{"formula": "VSi3", "sg": "No. 139", "xc": "PET-OMat-S (machine-learned potential)", "mean atomic volume [A^3/atom]": 13.1}
{"formula": "Y3Sc2In3", "sg": "No. 193", "xc": "r2SCAN", "mean atomic volume [A^3/atom]": 26.8}
{"formula": "magnesium cyanamide (MgCN2)", "sg": "No. 166", "xc": "PBEsol", "mean atomic volume [A^3/atom]": 10.9}
{"formula": "Li2Ni2ZnGa3", "sg": "No. 224", "xc": "PBE", "mean atomic volume [A^3/atom]": 12.8}
{"formula": "Cs2Ga2As2O7", "sg": "No. 44", "xc": "r2SCAN+rVV10", "mean atomic volume [A^3/atom]": 19.3}
{"formula": "ordered CdTe0.25S0.75", "sg": "No. 8", "xc": "PET-OMAD-S (machine-learned potential)", "mean atomic volume [A^3/atom]": 26.9}
{"formula": "TlAgF4", "sg": "No. 140", "xc": "r2SCAN", "mean atomic volume [A^3/atom]": 14.2}
{"formula": "Fr3AlCl6", "sg": "P42/m", "xc": "r2SCAN+rVV10", "mean atomic volume [A^3/atom]": 31.5}
{"formula": "AgSbI4", "sg": "No. 10", "xc": "r2SCAN+rVV10", "mean atomic volume [A^3/atom]": 36.8}
{"formula": "bcc barium metal", "xc": "PBEsol", "mean atomic volume [A^3/atom]": 58.0, "experiment": "volume 62.50 Å³/atom (5 K, diffraction)"}
{"formula": "KBaVS4", "sg": "No. 11", "xc": "PBE", "mean atomic volume [A^3/atom]": 29.7}
{"formula": "KTiS2", "sg": "P-3m1", "xc": "r2SCAN", "mean atomic volume [A^3/atom]": 20.7}
{"formula": "GeSi3", "sg": "Fmm2", "case": "+1% uniaxial strain along [100]", "xc": "PBEsol", "mean atomic volume [A^3/atom]": 21.9}
{"formula": "MgAlSi", "sg": "No. 62", "xc": "r2SCAN", "mean atomic volume [A^3/atom]": 17.5}
{"formula": "rocksalt hafnium monoboride", "sg": "No. 225", "xc": "BLYP", "mean atomic volume [A^3/atom]": 14.6}
{"formula": "rhombohedral KNbO3", "sg": "R3m", "xc": "PET-MAD-S 1.6+D3(BJ) (machine-learned potential)", "mean atomic volume [A^3/atom]": 12.9, "experiment": "KNbO3 (P4mm): volume 12.98 Å³/atom (diffraction)"}
{"formula": "ordered Cs0.5Li0.5Au", "sg": "No. 59", "xc": "r2SCAN", "mean atomic volume [A^3/atom]": 32.4}
{"formula": "Hf2TiS6", "sg": "No. 162", "xc": "r2SCAN+rVV10", "mean atomic volume [A^3/atom]": 21.4}
{"formula": "Th5C2As4", "sg": "No. 87", "xc": "r2SCAN", "mean atomic volume [A^3/atom]": 24.2}
{"formula": "GdYbAl6", "sg": "I4mm", "xc": "r2SCAN", "mean atomic volume [A^3/atom]": 19.3}
{"formula": "InVCl3", "sg": "Imma", "xc": "r2SCAN+U+rVV10", "mean atomic volume [A^3/atom]": 23.9}
{"formula": "gallium(III) arsenide (GaAs)", "xc": "PBE", "mean atomic volume [A^3/atom]": 24.0, "experiment": "volume 22.59 Å³/atom (diffraction)"}
{"formula": "Cs2PbI6", "sg": "No. 225", "xc": "r2SCAN+rVV10", "mean atomic volume [A^3/atom]": 44.3}
{"formula": "ordered Hf0.5Ti0.5C", "sg": "No. 141", "xc": "PBEsol", "mean atomic volume [A^3/atom]": 11.1}
{"formula": "CsRb2LuF6", "sg": "Pc", "xc": "r2SCAN", "mean atomic volume [A^3/atom]": 21.2}
{"formula": "Ag2SiTe3", "sg": "No. 44", "xc": "r2SCAN", "mean atomic volume [A^3/atom]": 30.5}
{"formula": "ZrIrP", "sg": "No. 62", "xc": "PBE", "mean atomic volume [A^3/atom]": 15.5}
{"formula": "W2Mo2N3", "sg": "No. 160", "xc": "PBEsol", "mean atomic volume [A^3/atom]": 10.8}
{"formula": "LiIrS2", "sg": "No. 156", "xc": "r2SCAN+rVV10", "mean atomic volume [A^3/atom]": 17.0}
{"formula": "Ag2Pb3Se4", "sg": "No. 166", "xc": "r2SCAN+rVV10", "mean atomic volume [A^3/atom]": 26.3}
{"formula": "PbRhO3", "sg": "Fd-3m", "case": "no spin", "xc": "r2SCAN", "mean atomic volume [A^3/atom]": 13.1}
{"formula": "Mn3Pt", "sg": "No. 115", "xc": "r2SCAN", "mean atomic volume [A^3/atom]": 14.6, "experiment": "Mn3Pt (Pm-3m): volume 14.08 Å³/atom (diffraction)"}